First-principles data

Compound; Space group; Method; Energy of formation [eV per atom]; measured
La2RhAs2; P6_3/mmc; DFT-r2SCAN; -1.46; -
Ta2WCu2Si2; I4/mmm; DFT-PBE; -0.28; -
V5N4; I4/m; DFT-r2SCAN; -1.17; -
Pd2Ag3; P-3m1; DFT-PBE; 0.13; -
PrMgSb2Te6; R3; r²SCAN+rVV10; -0.55; -
brannerite-type ThTi2O6; -; r²SCAN+rVV10; -3.66; formation enthalpy -3097 kJ/mol (298 K, oxide melt drop solution calorimetry)
AgCa2YS4; I4/mmm; DFT-HSE06; -1.92; -
ZnPt; Pm-3m; MACE-MPA-0 (machine-learned potential); -0.53; -